cubic CaF₂ by PBEsol+D3 (remark: without LO-TO splitting) => ω_max(Γ) 328 1/cm [expt.: highest zone-centre phonon = 320 cm⁻¹ (fluorite, Raman spectroscopy)]
β-HgS (F4̄3m) by DFT (PBE) (remark: without LO-TO splitting) => ω_max(Γ) 151 1/cm [expt.: HgS (F-43m): highest zone-centre phonon = 177 cm⁻¹ (film, optical spectra)]
rhombohedral ZnK₄As₂ (R3̄m), -1% biaxial strain in the (0001) plane by PET-MAD-S 1.6 (machine-learned potential) (remark: without LO-TO splitting) => ω_max(Γ) 334 1/cm
hexagonal SrAs (P6̄2m) by DFT (PBEsol) (remark: without LO-TO splitting) => ω_max(Γ) 229 1/cm
tetragonal Pt₂Ti₂GeSi (P4̄m2) by DFT (PBEsol) (remark: without LO-TO splitting) => ω_max(Γ) 340 1/cm
tetragonal TiH₂, +1.12% shear strain between [001] and [110] by DFT (PBEsol) (remark: without LO-TO splitting) => ω_max(Γ) 1371 1/cm
zinc-blende ZnSe (F-43m), +1.6% biaxial strain in the (001) plane by DFT (PBE) (remark: without LO-TO splitting) => ω_max(Γ) 208 1/cm [expt.: unstrained ZnSe (zinc blende, F-43m): highest zone-centre phonon = 205 cm⁻¹ (powder, 300 K, Raman scattering)]
tetragonal TiPbO₃ (P4mm), +1.5% biaxial strain in the (001) plane by DFT (PBEsol) (remark: without LO-TO splitting) => ω_max(Γ) 609 1/cm [expt.: unstrained TiPbO3 (tetragonal perovskite, P4mm): highest zone-centre phonon = 626.8 cm⁻¹ (ceramic, 300 K, unpolarised Raman)]
trigonal InB₂N₂P (P3m1) by DFT (PBEsol) (remark: without LO-TO splitting) => ω_max(Γ) 1175 1/cm
β-ZrNCl, at 4.5 GPa by PBE+D3(BJ) (remark: without LO-TO splitting) => ω_max(Γ) 620 1/cm [expt.: ZrNCl (R-3m) at ambient pressure: highest zone-centre phonon = 605 cm⁻¹ (Raman scattering)]
cubic ZnS by Stillinger-Weber (force field) (remark: without LO-TO splitting) => ω_max(Γ) 473 1/cm [expt.: highest zone-centre phonon = 276.9 cm⁻¹ (inelastic neutron scattering at room temperature)]
tetragonal Pd₂SrP₂ (I4/mmm) by PET-OMAD-S (machine-learned potential) (remark: without LO-TO splitting) => ω_max(Γ) 378 1/cm
rhombohedral RaLiBr₃ (R3̄c) by r2SCAN+rVV10 (remark: without LO-TO splitting) => ω_max(Γ) 294 1/cm
hexagonal SiC (P6̄m2) by GFN1-xTB (tight binding) (remark: without LO-TO splitting) => ω_max(Γ) 891 1/cm [expt.: SiC (3C (zinc blende), F-43m): highest zone-centre phonon = 797.5 cm⁻¹ (292 K, FTIR reflectance)]
rhombohedral BaO (R3m) by r2SCAN meta-GGA (remark: without LO-TO splitting) => ω_max(Γ) 487 1/cm [expt.: BaO (Fm-3m): highest zone-centre phonon = 146 cm⁻¹ (infrared TO mode)]
monoclinic Al₅Ag (P2/m) by MACE-MPA-0 (machine-learned potential) (remark: without LO-TO splitting) => ω_max(Γ) 257 1/cm
tetragonal TlKSe (P4/nmm) by r2SCAN meta-GGA (remark: without LO-TO splitting) => ω_max(Γ) 158 1/cm
monoclinic La₂KCsO₄ (Pm) by DFT (PBEsol) (remark: without LO-TO splitting) => ω_max(Γ) 442 1/cm
trigonal Al₃P₂As (P3m1), +0.8% biaxial strain in the (0001) plane by DFT (PBE) (remark: without LO-TO splitting) => ω_max(Γ) 423 1/cm
beta-LiAl (Fd-3m) by DFT (PBEsol) (remark: without LO-TO splitting) => ω_max(Γ) 368 1/cm
rock-salt-derived NbMg₂N₃ (C2/m) by r2SCAN meta-GGA (remark: without LO-TO splitting) => ω_max(Γ) 706 1/cm
tetragonal Sc₄YN₅ (I4/m), -1% biaxial strain in the (110) plane by PET-MAD-S 1.6 (machine-learned potential) (remark: without LO-TO splitting) => ω_max(Γ) 573 1/cm
Li2CaPbO4 (I-42m) by MACE-MPA-0 (machine-learned potential) (remark: without LO-TO splitting) => ω_max(Γ) 504 1/cm
cubic Li₃Sb (Fm3̄m) by DFT-LDA (remark: without LO-TO splitting) => ω_max(Γ) 352 1/cm